{"formula": "RePtB", "sg": "R-3m, #166", "xc": "LDA", "TD-DFT optical penetration depth δ_p at λ = 30.4 nm [nm]": 16.4, "TD-DFT optical penetration depth δ_p at λ = 58.4 nm [nm]": 4.4, "TDDFT reflectance at 30.4 nm [%]": 1.1, "TDDFT reflectance at 58.4 nm [%]": 35.6}
{"formula": "fcc Ir", "sg": "Fm-3m", "case": "+3.6% uniaxial strain along [001]", "xc": "PBEsol", "mean atomic volume [Å³/atom]": 14.3, "measured": "unstrained Ir (Fm-3m): volume 14.15 Å³/atom (diffraction)"}
{"formula": "Pb2SbCl", "sg": "R-3m, #166", "xc": "HSE06 with spin-orbit coupling", "SOC-included electronic gap at the HSE06 level [eV]": 0.00, "HSE06 topologically non-trivial gap [eV]": 0.00}
{"formula": "ZrGeSb", "sg": "P4/nmm", "xc": "r2SCAN", "mean atomic volume [Å³/atom]": 21.2}
{"formula": "SrCd4", "sg": "I4/mmm, #139", "xc": "PBEsol", "wavenumber of the lowest-lying optical phonon at the Brillouin zone centre (negative if imaginary) [cm⁻¹]": 51.23}
{"formula": "2H-SiC", "case": "-1.5% (10-10) biaxial strain", "xc": "GFN1-xTB (tight binding)", "wavenumber of the lowest-lying optical phonon at the Brillouin zone centre (negative if imaginary) [cm⁻¹]": 228.5}
{"formula": "Th2PtSi3", "sg": "Imm2, #44", "xc": "r2SCAN", "calculated band gap [eV]": 0.00}
{"formula": "Ca2SiS4", "sg": "Fd-3m", "xc": "r2SCAN", "calculated density [g/cm^3]": 2.50, "energy above the convex hull of competing phases [meV per atom]": 195, "cohesive energy [eV atom⁻¹]": 4.53}
{"formula": "CsLuGeO4", "sg": "Pnma", "xc": "HSEsol", "calculated band gap [eV]": 5.12}
{"formula": "LiV3O4", "sg": "P-1, #2", "xc": "r2SCAN", "formation energy from the elements [eV atom⁻¹]": -2.41}
{"formula": "Rh2GeTe2", "sg": "P-3m1", "xc": "r2SCAN+rVV10", "formation energy from the elements [eV atom⁻¹]": -0.33}
{"formula": "PaCuPO", "sg": "P4/nmm, #129", "xc": "r2SCAN", "formation energy from the elements [eV atom⁻¹]": -1.95}
{"formula": "PbHf2N3", "sg": "P-3m1, #164", "xc": "r2SCAN+rVV10", "calculated density [g/cm^3]": 11.65, "cohesive energy [eV atom⁻¹]": 6.52, "N(E_F) [per eV per atom]": 0.084}
{"formula": "LiCoCl2", "sg": "R-3m", "xc": "HSE06", "calculated smallest direct band-gap energy E_g,dir [eV]": 3.34}
{"formula": "Ag2Te", "sg": "Pnma", "case": "temperature: 600", "xc": "PET-OMat, anharmonic (SCPH), on a structure that the potential relaxed and DFT didn't", "static frequency of the softest supercell mode at 600 K from SCPH with an MLIP [cm⁻¹]": -5, "static frequency of the softest cell-doubling mode at 600 K (SCPH, machine-learned potential) [cm⁻¹]": 5, "static ω(Γ) of the lowest optical branch at T = 600 K (SCPH, MLIP) [cm⁻¹]": -5, "anharmonicity measure σ^A at 600 K (SCPH, MLIP)": 0.69, "V(600 K) from SCPH with an ML potential [Å³/atom]": 26.61, "vibrational free energy at 600 K from SCPH with a machine-learned potential [meV per atom]": -297.4}
{"formula": "Rb2NiMnBr6", "sg": "Fm-3m, #225", "case": "transition: Curie", "xc": "r2SCAN+U+rVV10 fit to orders, Monte Carlo", "Curie point from a fit to magnetic orderings [K]": 237}
{"formula": "CsCl-type RbI", "sg": "Pm-3m, #221", "xc": "r2SCAN", "mean atomic volume [Å³/atom]": 43.5, "measured": "RbI (Fm-3m): volume 49.47 Å³/atom (diffraction)"}
{"formula": "Th3P2N2", "sg": "R-3m, #166", "xc": "Boltzmann equation in r2SCAN", "mean phonon thermal conductivity at room temperature calculated with the r2SCAN functional [W m-1 K-1]": 12.3}
{"formula": "CuMg3Ni3O8", "sg": "P-1, #2", "xc": "r2SCAN", "mean atomic volume [Å³/atom]": 9.6}
{"formula": "T2-MgAl2C2", "sg": "P-3m1", "case": "+0.8% biaxial strain in the (11-20) plane", "xc": "PBEsol", "calculated minimum direct band gap [eV]": 2.899}
{"formula": "Pb3TiO6", "sg": "R3", "xc": "r2SCAN", "mean atomic volume [Å³/atom]": 13.8}
{"formula": "PSI3", "sg": "P21/m, #11", "xc": "HSE06", "calculated smallest direct band-gap energy E_g,dir [eV]": 2.12}
{"formula": "FeP2", "sg": "Pnnm, #58", "case": "fixed RuP2 cell", "xc": "GW (G₀W₀@PBEsol)", "calculated band gap [eV]": 0.42, "measured": "unstrained FeP2 (Pnnm): band gap 0.37 eV"}
{"formula": "layered LiCoO2", "case": "-3% (10-10) biaxial strain", "xc": "PBEsol", "wavenumber of the lowest-lying optical phonon at the Brillouin zone centre (negative if imaginary) [cm⁻¹]": 257.2, "directionally averaged lattice thermal conductivity κ_L at room temperature [W m-1 K-1]": 36.83, "300 K lattice thermal conductivity (LTC) transverse to the c axis [W m-1 K-1]": 49.97, "orientation-averaged phonon thermal conductivity at room temperature for isotopically pure material [W m-1 K-1]": 37.65, "measured": "unstrained LiCoO2 (R-3m): thermal conductivity 4 W/(m K) (polycrystal, 280 K, steady-state)"}
{"formula": "α-Se2Br2", "xc": "PET-MAD, harmonic (on a structure that the potential relaxed and DFT didn't)", "wavenumber of the lowest-lying q = 0 optical phonon computed with an ML potential (negative for an unstable mode) [cm⁻¹]": 11, "ML-potential frequency of the top Gamma-point phonon excluding the LO shift [cm⁻¹]": 307, "lowest cell-doubling zone-boundary phonon frequency (MLIP, imaginary modes shown as negative) [cm⁻¹]": -18, "wavenumber of the largest imaginary mode from a machine-learned force field (written as negative, 0 if absent) [cm⁻¹]": -18, "upper limit of the phonon spectrum predicted by an ML potential [cm⁻¹]": 307}
{"formula": "MgRh3SiB", "sg": "P-62m, #189", "xc": "r2SCAN", "net magnetization [μB per atom]": 0.00}
{"formula": "LiCuIn2S4", "sg": "I-4", "xc": "HSE06", "calculated smallest direct band-gap energy E_g,dir [eV]": 2.07, "calculated density [g/cm^3]": 4.02, "energy above the convex hull of competing phases [meV per atom]": 3}
{"formula": "TiH2", "sg": "P63mc", "xc": "r2SCAN", "formation energy from the elements [eV atom⁻¹]": -0.46, "measured": "TiH2 (phase not stated): formation enthalpy -144.3 kJ/mol (298 K)"}
{"formula": "Ti2CO", "sg": "R-3m, #166", "xc": "MACE-MPA-0 (machine-learned potential)", "Voigt–Reuss–Hill shear modulus [GPa]": 117.7, "aggregate Young's modulus Y (VRH) [GPa]": 298.1, "elastic stiffness c11 [GPa]": 391.2, "elastic stiffness c12 [GPa]": 128.8, "elastic stiffness c13 [GPa]": 124.2, "elastic stiffness c33 [GPa]": 377.8}
{"formula": "InBN2", "sg": "P-4m2, #115", "xc": "PBEsol", "elastic stiffness c13 [GPa]": 154.7, "elastic stiffness c33 [GPa]": 428.6, "elastic stiffness c44 [GPa]": 119.3, "polycrystalline Poisson's ratio ν (Hill average)": 0.278, "polycrystalline longitudinal sound velocity [km/s]": 7.602, "transverse wave speed c_T in a polycrystalline solid [km/s]": 4.213}
{"formula": "Sr2Ca3Y4O11", "sg": "C2/m, #12", "xc": "PBE", "calculated density [g/cm^3]": 4.60, "energy above the convex hull of competing phases [meV per atom]": 21, "cohesive energy [eV atom⁻¹]": 6.20}
{"formula": "Hf2TcIr", "sg": "Fm-3m", "xc": "r2SCAN", "calculated density [g/cm^3]": 15.72, "energy above the convex hull of competing phases [meV per atom]": -102, "cohesive energy [eV atom⁻¹]": 7.50, "N(E_F) [per eV per atom]": 0.15}